First-principles data

Crystal; Symmetry; Case; Functional; Result; experiment
Be₇GeN₆; R3̄m, rhombohedral; -; r²SCAN; "density 3.39 g/cm3; formation energy with respect to competing phases 72 meV atom⁻¹; energy of cohesion 5.25 eV per atom"; -
Bi3O3(OH)F2; P1; no spin; r²SCAN; "density 7.04 g/cm3; energy of cohesion 3.79 eV per atom"; -
Ba₂Ni₃Si₃P₆; R32, rhombohedral; -; r²SCAN; "density 4.58 g/cm3; formation energy with respect to competing phases 125 meV atom⁻¹; energy of cohesion 4.32 eV per atom; total density of states (TDOS) at EF 0.29 per eV per atom"; -
Sc₂Zr₆In; P3m1, trigonal; -; r²SCAN; "density 5.98 g/cm3; energy of cohesion 5.05 eV per atom; total density of states (TDOS) at EF 0.84 per eV per atom"; -
RbBrF₂; I4/mcm, tetragonal; -; r²SCAN+rVV10; V/N 21.7 Å³ per atom; -
Cd₂MgS₂Se; I4̄m2, tetragonal; -; PET-MAD-S 1.6 (machine-learned potential); "direction-averaged lattice contribution to the thermal conductivity at room temperature 7.295 W/mK; κL perpendicular to c at room temperature 7.939 W/mK; average lattice thermal conductivity of the isotopically pure crystal at room temperature 7.494 W/mK"; -
Rb2GeF6; P63mc; -; at 0 K, r²SCAN; "largest clamped electro-optic coefficient 0.47 pm/V; maximum clamped electro-optic figure of merit n³r 1.4 pm/V; largest clamped electro-optic figure of merit n³r/ε with ε along the field 0.24 pm/V"; -
β-MoNi₄; -; -; r²SCAN; computed energy gap 0.00 eV; band gap 0 eV (metallic, no gap)
Li₅SiN₃; C222₁, orthorhombic; -; GGA-PBE; ΔEf -0.73 eV per atom; -
Na4TaO4Cl; P-1; -; GGA-PBE; V/N 15.0 Å³ per atom; -
Bi2Te3; R-3m; sheet, 2 layers; vdW-DF-C09; cleavage energy Ecl 0.45 J m⁻²; -
Na₂Mg(N₃)₄; P2/m, monoclinic; -; r²SCAN; V/N 14.3 Å³ per atom; -